| formula | symmetry | functional | cell volume per atom [Å^3/atom] | experiment |
|---|---|---|---|---|
| BiPTe2I2 | Pm | PET-OMat-S+D3(BJ) (machine-learned potential) | 33.7 | - |
| BaCu2GeS4 | I-42m | r²SCAN | 21.4 | BaCu2GeS4 (P31): volume = 21.65 Å³/atom (diffraction) |
| Rh2MnIn | P4/mmm | r²SCAN | 15.3 | - |
| Sc4Pd2PtAu | R-3m | r²SCAN | 18.2 | - |